DFT results

HSE06 + spin-orbit coupling predicts that conduction electrons in monoclinic TeSeO₄ [Cc, no. 9] has a highest power factor over relaxation time (300 K) of 17 ×10¹⁰ W/(m K² s), a highest power factor over relaxation time (600 K) of 36 ×10¹⁰ W/(m K² s) and a highest power factor over relaxation time (900 K) of 54 ×10¹⁰ W/(m K² s).

HSE06 + spin-orbit coupling gives AlN/Al₀.₈₁₂₅Ga₀.₁₈₇₅N, strained to Al₀.₆₂₅Ga₀.₃₇₅N (0001) (remark: this method failed a lab check: barrier for holes) a hole barrier from the first layer into the second of -0.072 eV.

r2SCAN predicts that trigonal Sc₄CNS₂ [P3̄m1, no. 164] has a field gradient Vzz (C) of 0.48 ×10²¹ V/m², a field gradient's asymmetry (C) of 0.00, a field gradient Vzz (N) of -0.18 ×10²¹ V/m², a field gradient's asymmetry (N) of 0.00, a quadrupole coupling size (N) of 0.088 MHz and a highest NQR line (N) of 0.066 MHz.

r²SCAN+U gives monoclinic SrLaMnTaO₆ [Pc, no. 7] a rms displacement at 298 K (Sr, a) of 0.083 Å, a rms displacement at 298 K (Sr, b) of 0.086 Å, a rms displacement at 298 K (Sr, c) of 0.083 Å, a rms displacement at 298 K (La, a) of 0.079 Å, a rms displacement at 298 K (La, b) of 0.080 Å and a rms displacement at 298 K (La, c) of 0.079 Å.

r²SCAN+rVV10 gives cubic CaAgSb [F4̄3m, no. 216] a volume of 25.7 Å³ per atom. When CaAgSb (Pnma) is measured, the volume is 24.75 Å³/atom (diffraction).

r²SCAN+U+rVV10 predicts that trigonal K₃NaCr₂Cl₉ [P3̄m1, no. 164] has a net magnetic moment of 0.47 μB per atom.

r2SCAN gives CaAg2In5 [Immm] a width of hyperbolic range of 0.00 eV and a mean interband ε2 from 800 to 2500 nm of 60.

r2SCAN gives triclinic BaSi₇P₁₀ [P1, no. 1] a highest phonon frequency of 538 cm-1, a highest longitudinal phonon frequency at gamma of 535 cm-1, a mean phonon frequency of 302 cm-1, a Debye temperature of the mean phonon frequency of 579 K, a widest phonon gap of 27 cm-1 and a zero point energy of 56.1 meV/atom.

r2SCAN predicts that monoclinic Sr₇Os₄O₁₉ [C2/m, no. 12] (at 300 K) has a lattice thermal conductivity within one 100 nm grain (a) of 1.2 W/(m K), a lattice thermal conductivity within one 100 nm grain (b) of 1.9 W/(m K) and a lattice thermal conductivity within one 100 nm grain (c) of 1.4 W/(m K).

r2SCAN predicts that tetragonal MnNi₁₅Ge₄ [P4/mmm, no. 123] has a formation energy of -0.23 eV per atom.

r²SCAN+rVV10 predicts that trigonal InGaTe [P3m1, no. 156] has a reflectance (450 nm) of 73 %, a reflectance (550 nm) of 68 %, a reflectance (633 nm) of 73 % and a reflectance (650 nm) of 72 %.

r²SCAN + spin-orbit coupling predicts that tetragonal Ba₃Sn₂ [P4₃2₁2, no. 96] (remark: The undoped crystal's own electrons and holes change the coefficient by 10 μV/K or more up to 10¹⁹ per cm³ at 600 K and up to 10²⁰ at 900 K, and the second set's often at heavier doping and lower temperature too. Those values, of which some even have their sign reversed, hang on the gap, and on giving electrons and holes the same relaxation time. r2SCAN usually makes a gap too narrow. HSE06 gives these bands a gap of 0.71 eV) has a undoped Seebeck coefficient (a, 300 K) of -442 μV/K and a undoped Seebeck coefficient (a, 900 K) of -104 μV/K.

r2SCAN gives orthorhombic ThMoB₄ [Cmmm, no. 65] a unscreened plasma energy of free electrons of 2.87 eV, a least unscreened plasma energy over polarisations of 2.21 eV, a lowest plasmon of 17.88 eV, a sunlight absorbed by an opaque piece of 52 %, a daylight through a 10 nm film of 29 % and a width of hyperbolic range of 0.00 eV.

r2SCAN gives monoclinic Ni₂RhPt₆ [C2/m, no. 12] a plasma frequency of 5.95 eV, a rms Fermi velocity of 5.34 ×10⁵ m/s, a resistivity times mean free path of 7.99 ×10⁻¹⁶ Ω m², a lowest plasma frequency of 3.52 eV, a highest plasma frequency of 7.38 eV and a resistivity times mean free path along best axis of 5.23 ×10⁻¹⁶ Ω m².

r2SCAN gives tetragonal LaZr₈ [I4/mmm, no. 139] a volume of 24.3 Å³ per atom.

r2SCAN gives tetragonal Rb₄SiO₄ [I4̄, no. 82] a formation energy of -2.09 eV per atom.

HSE03 predicts that monoclinic Ru₂Ta₂C₃ [C2/m, no. 12] has a density of states within about 0.2 eV of the Fermi level of 0.285 states/eV per atom.

r²SCAN+rVV10 predicts that Sr3TeSe2 [P-3m1] has a nearest neighbours (Sr–Se) of 3.15 Å and a nearest neighbours (Sr–Te) of 3.28 Å.

r2SCAN gives orthorhombic BaYCuS₃ [Cmcm, no. 63] an energy of the cheapest swap of two unlike atoms of 2.67 eV.

r2SCAN predicts that rhombohedral LiPuS₂ [R3̄m, no. 166] has a site moments (Pu) of 4.72 μB and a site moments (S) of -0.06 μB.

PBEsol gives SrAg2SiSe4 [I-42m] a formation energy of -0.72 eV per atom.

r²SCAN+rVV10 predicts that rhombohedral ZrTe₂ [R3̄m, no. 166] has a resistivity times mean free path along worst axis of 258 ×10⁻¹⁶ Ω m².

r²SCAN+U gives monoclinic Fe₂TiO₅ [C2/c, no. 15] a bulk over shear modulus of 2.31, a longitudinal sound speed of 8.26 km/s, a transverse sound speed of 4.33 km/s, a mean sound speed of 4.84 km/s, a Debye temperature of 658 K and a minimum lattice thermal conductivity of 2.0 W/(m K).

r2SCAN gives KAgGeF6 [P312] an energy above hull of 23 meV/atom, a cohesive energy of 3.93 eV/atom and a density of 3.68 g/cm³.

r2SCAN predicts that hexagonal NiCu [P6₃/mmc, no. 194] has a states at the Fermi level per eV per atom of its element (Ni 3d) of 0.86 and a states at the Fermi level per eV per atom of its element (Cu 3d) of 0.11.

PBEsol predicts that tetragonal ScPt₂Cd [P4/mmm, no. 123] has a volume of 17.0 Å³ per atom.

r2SCAN predicts that the (110) surface plane of orthorhombic V₃Sn [Cmcm, no. 63] (terminated by Sn over V) has a work function of 4.76 eV.

r2SCAN predicts that tetragonal MgZr₂Ti [P4/mmm, no. 123] has a lowest optical phonon at the zone centre (negative if imaginary) of 112.1 cm⁻¹.

r2SCAN gives rhombohedral In₂BiTe [R3̄m, no. 166] a formation energy of -0.18 eV per atom.

HSE06 gives rhombohedral Fr₂HfTe₃O₁₂ [R3̄m, no. 166] a calculated band gap of 3.32 eV.

r²SCAN+rVV10 gives hexagonal CsTlY₂Se₄ [P6̄m2, no. 187] a mean electron effective mass of 0.74 electron masses.

r2SCAN predicts that a neutral P vacancy defect in tetragonal BaNi₂P₄ (P-rich) has a formation energy of 1.94 eV.